First-principles data

tetragonal Cu2SrO4 (space group No. 88) was studied in r²SCAN, where its V/N equals 12.0 Å³ per atom. monoclinic trizinc diantimonide (Zn3Sb2) (space group No. 12) (-2.4% equibiaxial strain in (010)) was studied in LDA, where its V/N equals 22.5 Å³ per atom. Within MACE-MPA-0 (machine-learned potential), rhombohedral Fe3MnSi4 (space group No. 146) is found to have a V/N of 11.0 Å³ per atom. Within r²SCAN, cubic PbCdLi2 (space group No. 225) is found to have a V/N of 19.6 Å³ per atom. Experimentally, PbCdLi2 (Fm-3m) has a volume of 18.71 Å³/atom (diffraction). ScTc2SiC (space group Cmcm) was studied in r²SCAN, where its V/N equals 14.0 Å³ per atom. monoclinic Cd2SSe (space group No. 12) was studied in GGA-PBEsol (remark: doubtful: it relaxed to a cell whose proportions differ from the given one's by over 8%), where its V/N equals 21.0 Å³ per atom. Within r²SCAN, monoclinic GaInN2 (space group No. 8) is found to have a V/N of 13.4 Å³ per atom. monoclinic Nb10Ta (space group No. 12) (+1% equibiaxial strain in (001)) was studied in PET-OMat-S (machine-learned potential), where its V/N equals 18.4 Å³ per atom.